Simulation summary

orthorhombic digallium triselenide, electrons; HSE06 + SOC; peak relaxation-time-normalized power factor at room temperature with S at least 100 μV K⁻¹ in absolute value 1.7 ×10¹⁰ W/(m K² s); peak relaxation-time-normalized power factor at 600 K with S at least 100 μV K⁻¹ in absolute value 15 ×10¹⁰ W/(m K² s)
OSc₆ (P-31m, #162), uniaxial ε_[0001] = -4.5%, ε_⊥ = 0; r2SCAN; mean nearest-neighbour (NN) spacing 2.217 angstrom; shortest O–neighbor distance in the first coordination shell 2.217 angstrom; maximum distance from O to its first-shell neighbors 2.217 angstrom
Ag₃Cu₂ (Immm, #71), lattice parameters set to Au₂Ag₃ values; PBEsol; calculated band gap 0.00 eV
Co4PdSe8 (F-43m); r2SCAN; Co 3d orbital occupancy per atom 7.7; centroid of the occupied Co 3d PDOS (E_F = 0) -1.74 eV; Pd 4d orbital occupancy per atom 9.0; centroid of the occupied Pd 4d PDOS (E_F = 0) -3.15 eV; Se 4p orbital occupancy per atom 4.3; centroid of the occupied Se 4p PDOS (E_F = 0) -3.65 eV
Ag₂F₈IrPd (P-1, #2); r2SCAN; B_0 35 GPa
K2NaCuF6 (Fm-3m); MS1; atomic volume 14.1 A^3/atom
Br₅CdInPb (C2/c, #15); r²SCAN+rVV10; mean Pb Bader volume 25.6 Å^3; mean Cd Bader volume 21.4 Å^3; mean In Bader volume 33.7 Å^3; mean Br Bader volume 40.7 Å^3
Ca₂O₆PbTi (P2₁/c, #14); an optimally tuned hybrid (PBE-based, with a spin-orbit correction); calculated optimally tuned hybrid-functional separation between the lowest direct gap and the fundamental gap 0.24 eV
Al₅CoRu₄ (P4/mmm, #123); r2SCAN; a-axis lattice constant 2.960 angstrom; lattice parameter c 14.74 angstrom; density ρ 7.692 g/cm³; mean nearest-neighbour (NN) spacing 2.553 angstrom
Cs₂I₆InLu (P4/mmm, #123); r2SCAN; enthalpy of formation -1.50 eV atom⁻¹
C40 tantalum disilicide (P6₂22, #180); r2SCAN; free-carrier plasma frequency 3.7 eV; root mean square electron velocity on the Fermi surface 0.50 ×10⁶ m/s; density of states at the Fermi level for both spins 0.30 per eV per atom; electron–phonon mass-enhancement parameter λ 0.38; transport EPC parameter 0.36; energy below which phonons contribute 50% of the transport coupling constant λ_tr 20 meV; vs lab value: plasma energy = 2.6 eV (Drude fit to optical constants)
AlBa₂SbSe₅ (Cmc2₁, #36); r²SCAN+rVV10; B_0 41 GPa
Mg₆SSe₅ (C2/m, #12); HSE06; calculated band gap 2.80 eV
orthorhombic Re₂U; r2SCAN; electronic DOS at the Fermi energy 1.18 per eV per atom
ZrTi2Pd4P4 (Pm); r2SCAN; zirconium electric field gradient (V_zz) 4.09 ×10²¹ V/m²; EFG asymmetry (Zr) 0.78; modulus of the zirconium nuclear quadrupole coupling e²Qq/h 17.4 MHz; max. NQR freq. (Zr) 4.78 MHz
BiK₉P₄S₁₆ (P2₁2₁2, #18); r²SCAN shifted to the HSE06 gap + SOC; calculated excess of the optical onset over the energy gap 0.00 eV; direct absorption onset at α = 10 μm⁻¹ 3.23 eV; direct absorption coefficient at 589 nm 0.00 per μm; theoretical maximum power conversion efficiency of a 0.5 μm thick solar cell from direct absorption 15.0 %